Calculated properties

compound  symmetry  case  experimental value  functional  work function φ [eV]
(100)-oriented cubic Sr21In8Pb7 surface  Fm-3m  outermost layer 4 Sr, subsurface 4 Sr and 4 In  -  r2SCAN meta-GGA  2.59
(110)-oriented fcc Rh surface  -  outermost layer Rh, subsurface Rh  work function = 4.8 eV ((110) face)  r2SCAN meta-GGA  4.49